formula & space group & case & measured & functional & remark & result \\
\hline
Ag₂BeGeTe₃Se & P1 & +3% (001) biaxial strain & - & PET-OMAD-S (machine-learned potential) & - & energy relative to the unstrained structure 7.241 meV/atom; mean in-plane normal stress in the tension-positive convention 1.412 GPa \\
BiLa₂N & P4/nmm & - & - & r2SCAN+rVV10 & - & solar absorptance of an opaque sample 64 %; daylight transmission at 10 nm thickness 38 %; hyperbolic bandwidth 0.00 eV; avg. Im ε_inter for λ from 800 to 2500 nm 5.4 \\
Rh9Ir2Cu & P4/mmm & - & - & r2SCAN meta-GGA & - & elastic constant C11 441 GPa; elastic constant C12 209 GPa; elastic constant C13 205 GPa; elastic constant C33 428 GPa; elastic constant C44 180 GPa; elastic constant C66 184 GPa \\
AuCuSe₂S₂ & P2₁/m & - & - & r2SCAN meta-GGA & - & one-dimensional r.m.s. amplitude of vibration of copper atoms at 298 K 0.121 Å; one-dimensional r.m.s. amplitude of vibration of gold atoms at 298 K 0.092 Å; one-dimensional r.m.s. amplitude of vibration of selenium atoms at 298 K 0.103 Å; one-dimensional r.m.s. amplitude of vibration of sulfur atoms at 298 K 0.103 Å \\
BaIn4Sn2 & P42/mnm & - & - & r2SCAN meta-GGA & - & average partial charge on barium by Bader partitioning 1.29 e; average partial charge on indium by Bader partitioning -0.01 e; average partial charge on tin by Bader partitioning -0.63 e \\
C₁₀H₉N₃ & P1̄ & under an applied pressure of 0.5 GPa & - & optB88-vdW & - & calculated lowest direct bandgap 2.688 eV \\
Cu₂AgPS₄ & Pmn2₁ & - & - & r2SCAN meta-GGA & - & max. EO coefficient r_ij 2.13 pm/V; maximum n³r 48.8 pm/V; max. EO figure of merit n³r/ε_r (ε_r parallel to the field) 5.09 pm/V \\
Au₃PdLa₂ & Pmm2 & - & - & r2SCAN meta-GGA & - & Bader volume averaged over La sites 21.7 Å^3; Bader volume averaged over Pd sites 22.9 Å^3; Bader volume averaged over Au sites 26.0 Å^3 \\
IrRh₂MnO₈ & Cmmm & - & - & HSE06 hybrid DFT & - & calculated band gap in one spin channel 1.81 eV \\
CeRbSi₂O₆ & C2/c & - & - & r2SCAN+U & - & saturation magnetic polarisation J_s 0.081 T \\
spinel iron orthogermanate & - & - & ordered moment = 3 μB (for Fe, give or take 0.1, in a non-coplanar order with six propagation vectors, by neutron diffraction, on a single crystal) & AM05 & - & site-resolved spin magnetic moment of Fe 3.39 Bohr magnetons \\
thiourea (CH₄N₂S) & Pnma & under an applied pressure of 3 GPa & - & HSE06+D3 & - & calculated lowest direct bandgap 4.383 eV \\
Ta4C2N & R-3m & (11-20) surface, 6.2 Å film & - & DFT (PBEsol) & - & N(E) within ~0.2 eV of E_F 0.683 states/eV per atom \\
WN(101̄0) (P6̄m2) grown on BiS₂(101̄) (C2/m) & - & - & - & r2SCAN+rVV10 & this method failed a lab check: work of separation & work of separation 0.77 J/m² \\
VSb₂F₈ & C2/c & - & - & r2SCAN+U & - & magnetic moment 0.27 Bohr magnetons per atom \\
CdAg₂SiO₄ & I4̄ & - & - & r2SCAN meta-GGA & without LO-TO splitting & highest phonon wavenumber at q = 0 (without LO–TO splitting) 862 cm-1 \\
AgNH₃Br & P2₁/m & - & - & HSE06 hybrid DFT & - & calculated smallest direct gap 3.78 eV; calculated E_g (with SOC) 3.56 eV \\
Ni6CuAl5 & C2/m & Ga substituting for Ni (next to 7 Al, 1 Cu and 6 Ni), 1 in 12 & - & r2SCAN meta-GGA & - & cell length a 7.065 Å; cell length b 12.13 Å; c lattice constant 4.049 Å; mean dopant-site bond length (CN = 14) 2.692 Å; relative change in mean atomic volume 2.293 % \\
Ag₄LaCa & Imm2 & - & - & r2SCAN meta-GGA & - & ρλ figure of merit along the worst transport axis 23.4 ×10⁻¹⁶ Ω m² \\
MoNa₃O₄Cl & P4/nmm & - & - & vdW-DF3-opt2 & - & ΔH_f -2.16 eV/atom \\
IrHfYO₆ & P3̄1c & - & - & r2SCAN meta-GGA & - & G-modulus 66.9 GPa; Young's modulus 176 GPa; Poisson's coefficient ν 0.32; density ρ 7.91 g/cc; bulk modulus of elasticity 155 GPa; Ranganathan–Ostoja-Starzewski anisotropy index 0.56 \\
RhPSe & Pca21 & - & - & HSE06 hybrid DFT & - & calculated E_gap 1.72 eV \\
Pt₂IrRh₅ & I4/mmm & - & - & r2SCAN meta-GGA & - & ρλ figure of merit along the worst transport axis 6.05 ×10⁻¹⁶ Ω m² \\
Al₆P₅As & C222 & uniaxial [010] strain of +0.8% & - & r2SCAN meta-GGA & - & lowest optical phonon frequency at Γ (imaginary shown as negative) 121.9 cm-1; Tr(κ_L)/3 at room temperature 50.75 W/m·K; isotopically pure lattice thermal conductivity κ_pure at room temperature, averaged over x, y and z 50.75 W/m·K \\
Ga₅RuZr & P4/mmm & - & - & r2SCAN meta-GGA & - & ε_1 at 633 nm 0.70; Im(ε) at 633 nm 18 \\
YCo12B6 & R-3m & neutral B vacancy, B-rich & - & r2SCAN meta-GGA & - & defect formation energy without geometry optimisation 2.19 eV; Δμ_tot 4.8 Bohr magnetons \\
A15 GaCr₃ & - & - & formation enthalpy = -47.2 kJ/mol (powder, 298 K, direct synthesis calorimetry) & r2SCAN0 & - & ΔH_f -0.11 eV/atom \\
Sn2(SO4)3 & P-1 & - & - & r2SCAN+rVV10 & - & convex hull distance ΔE_hull 5 meV/atom; cohesion energy 4.48 eV/atom; density ρ 3.88 g/cc; SOC-corrected formation energy -1.518 eV/atom \\
Ga₄YCa & I4̄m2 & - & - & r2SCAN meta-GGA & - & ΔH_f -0.64 eV/atom \\
Y₂C(101̄4) (R3̄m) grown on TiAlN₂(001) (P4/mmm) [rock salt (100)] & - & - & - & r2SCAN+rVV10 & - & work of separation 1.66 J/m²; shortest nearest-neighbor distance across the interface 2.08 Å; Φ(Y₂C) − Φ(TiAlN₂) 1.21 eV \\
ordered PbZr₀.₈Ti₀.₂O₃ & Cm & - & - & r2SCAN meta-GGA & - & density-of-states mass of conduction electrons 2.2 m_0; 300 K effective density of conduction-band states N_C 8.4e+19 cm⁻³; CB1–CB2 separation 0.24 eV; hole effective mass 1.0 m_0; density-of-states mass m_d* for holes 1.3 m_0; effective DOS N_v (T = 300 K) 3.6e+19 cm⁻³ \\
C₁₀H₈N₆Se₂Zn & Cmce & S(N), crystallographic site 8f, atomic coordinates (0, 0.1, 0.86) & - & r2SCAN+rVV10 with HSE06 band edges & - & zero-phonon line for hole capture in charge state 0 1.51 eV; E_rel (h⁺ capture at q = 0) 1.01 eV; ⟨ħω⟩ (h⁺ capture, initial q = 0) 47 meV; classical hole capture barrier from the configuration coordinate diagram (initial charge 0) 0.06 eV \\